Reported measurements

## Cu2Te (fcc cubic, Fm-3m, Z = 4)
Measured results
volume of the conventional unit cell: 227 Å³

## MgH18C2S2N2O12 (P-1, 37 atoms per cell, 293 K, diffraction)
Measured results
volume of the conventional unit cell: 316.9 Å³

## Ag2W2O7 (P-1, 22 atoms per cell, diffraction)
Measured results
volume of the conventional unit cell: 305.4 Å³

## RbSmS2 (R-3m, hexagonal axes, Z = 3)
Measured results
volume of the conventional unit cell: 340.1 Å³

## Sm4Ga16Co3 (P4/mmm, Z = 1, single crystal, single-crystal X-ray diffraction)
Measured results
volume of the conventional unit cell: 409.7 Å³

## Ba3WO5Cl2 (Cmcm, Z = 4)
Measured results
volume of the conventional unit cell: 919 Å³

## KMnF3 (tetragonal, below Tc1, I4/mcm, 20 atoms per cell, 95 K)
Measured results
volume of the conventional unit cell: 290.1 Å³

## C9H10O3 (P21, Z = 2, 122 K, diffraction)
Measured results
volume of the conventional unit cell: 417.1 Å³

## AlPO4 (hexagonal, P3121, Z = 3)
Measured results
volume of the conventional unit cell: 231.6 Å³

## ZrSe2 (hexagonal, P-3m1, 3 atoms per cell, single crystal)
Measured results
volume of the conventional unit cell: 75.63 Å³

## CuH4C5NCl (P21/c, Z = 4, 100 K, diffraction)
Measured results
volume of the conventional unit cell: 539 Å³

## ScRh3B (Pm-3m, Z = 1, powder)
Measured results
volume of the conventional unit cell: 67.92 Å³

## H7C6NO2 (P-1, Z = 2, 153 K, diffraction)
Measured results
volume of the conventional unit cell: 288.2 Å³

## AgC3N3O (Pbca, Z = 8, 296 K, diffraction)
Measured results
volume of the conventional unit cell: 950.3 Å³

## CrSb (NiAs type, P63/mmc, 4 atoms per cell, 298 K)
Measured results
volume of the conventional unit cell: 80.55 Å³

## Y2Fe14B (P42/mnm, Z = 4)
Measured results
volume of the conventional unit cell: 920.9 Å³